Calculated properties

compound; space group; system; experiment; functional; remark; result
Rb3KGa4O8 (rubidium potassium gallium oxide); P21/c; -; -; r2SCAN+rVV10; -; "density 4.64 g/cc; formation energy with respect to competing phases -1 meV atom⁻¹; cohesive energy (E_coh) 4.44 eV atom⁻¹"
PbCo2(HPO4)(PO4)(OH)·H2O; P21/m; -; -; r2SCAN+U shifted to the HSE06 gap; -; "refractive index at 589 nm in a direction 12° from the a axis 1.79; refractive index n along [010] at λ = 589 nm 1.80; refractive index at 589 nm at 36° to the c axis 1.81"
BaCu3O4 (barium copper oxide); Cmmm; Rb dopant on a Ba site, 1 out of 4; -; DFT-PBEsol; doubtful: the moment doesn't fit the electron count, so bands are partly filled on this k-mesh; "density of states within about 0.4 eV of the Fermi energy 0.333 states/eV per atom; spin polarization around the Fermi energy 7.75 %; total spin moment m_s of the cell 1.71 Bohr magnetons; maximum local spin moment 0.225 Bohr magnetons"
intermetallic ThBi; P63/mmc; -; -; SOGGA11; without LO-TO splitting; highest phonon wavenumber at q = 0 (without LO–TO splitting) 125 cm⁻¹
intermetallic Ta2V3Ru; R-3m; -; -; DFT-r2SCAN; -; "modulus of rigidity 94.7 GPa; Young's modulus 251 GPa; Poisson's ratio σ 0.32; density 11.4 g/cc; bulk modulus 235 GPa; universal elastic anisotropy index 0.06"
SrWN3 (strontium tungsten nitride); C2/m; T = 600 K; -; DFT-r2SCAN; -; "κ_L along a in a single 100 nm grain 2.1 W m-1 K-1; grain-interior phonon thermal conductivity parallel to b at 100 nm grain size 4.3 W m-1 K-1; lattice contribution to the thermal conductivity along c within one grain of size 100 nm 2.9 W m-1 K-1"
2D layered perovskite Cs3Sb2I9; -; r2SCAN+rVV10 optimized structure; band gap 2.05 eV (layered perovskite); G0W0@r2SCAN, plus r2SCAN's shift by spin-orbit coupling; -; theoretical band gap 2.2 eV
YAlSe3; Cm; -; -; r2SCAN+rVV10; -; "mean Bader charge on yttrium atoms 1.95 e; mean Bader charge on aluminum atoms 2.22 e; mean Bader charge on selenium atoms -1.39 e"
Pt2Bi3Te (platinum bismuth telluride); P-3m1; -; -; r2SCAN+rVV10; -; "reflectivity at 450 nm 61 %; reflectivity at 550 nm 61 %; reflectivity at 633 nm 66 %; reflectivity at 650 nm 67 %"
intermetallic Mn2Sn; Pnma; -; -; DFT-r2SCAN; -; E_form 0.0 eV atom⁻¹
Ba3Zr2TaO9 (barium zirconium tantalum oxide); P-3m1; neutral Zr-on-Ba antisite (site 2 of 2), 30-atom cell, chemical potentials of the pure elements; -; DFT-HSE06; doubtful: it includes the strain energy of another functional's geometry; E_form 3.9 eV
natisite-type Li2TiGeO5; -; -; -; r2SCAN+U; -; "modulus of rigidity 57 GPa; Young's modulus 144 GPa"
Hf2Ni9Ge (hafnium nickel germanide); P4/mmm; -; -; DFT-r2SCAN; -; density of states at the Fermi level 0.15 per eV per atom
Y3Mg3PtCuAl; P-6; -; -; DFT-r2SCAN; -; E_form -0.5 eV atom⁻¹
intermetallic TiMn5Co6; Immm; -; -; DFT-r2SCAN; -; "modulus of rigidity 107 GPa; Young's modulus 272 GPa; Poisson's ratio σ 0.27; density 7.94 g/cc; bulk modulus 194 GPa; universal elastic anisotropy index 0.25"
Li3VO4·8H2O; P1; -; -; r2SCAN+rVV10; -; "ratio of bulk to shear moduli (K/G) 3.07; speed of longitudinal sound waves 6.01 km s⁻¹; transverse speed of sound 2.86 km s⁻¹; average speed of sound 3.22 km s⁻¹; Debye temperature 469 K; minimum lattice thermal conductivity 1.6 W m-1 K-1"
Mg6Ir11B5 (magnesium iridium boride); Pmm2; Ir-193 Mossbauer data; -; DFT-r2SCAN; -; mean IS (vs. metallic Ir) -0.16 mm/s
PdPb2Se; R-3m; (11-26) surface; -; r2SCAN+rVV10; -; surface energy 0.6 J m⁻²
(010)-oriented Sc3SeS2 surface; Immm; -; -; r2SCAN+rVV10; -; surface energy 0.7 J m⁻²
PaS2I; Pmmn; T = 300 K; -; r2SCAN+rVV10; -; "median mean free path of heat-carrying phonons 25 nm; v_median of heat-carrying phonons 1.6 km s⁻¹; median phonon scattering time for heat-carrying modes 17 ps"
Ti3Au2In3; P-62m; -; -; DFT-r2SCAN; -; "interband ε_2 at 3 eV 12; interband ε_2 at 5 eV 11"
CsY2TlS4 (cesium yttrium thallium sulfide); P-6m2; -; -; DFT-r2SCAN; -; lowest ω_opt(Γ) (< 0 if imaginary) 37.68 cm⁻¹
KBe2BO3F2; R32; biaxial ε_∥ = -0.75%, (10-10) plane; unstrained KBe2BO3F2 (R32): volume 11.78 Å³/atom (diffraction); rMS-RPBEl; -; volume 13 Å³/atom
MoP2 (molybdenum phosphide); C2/m; biaxial ε_∥ = -3%, (001) plane; -; DFT-PBEsol; -; volume 14 Å³/atom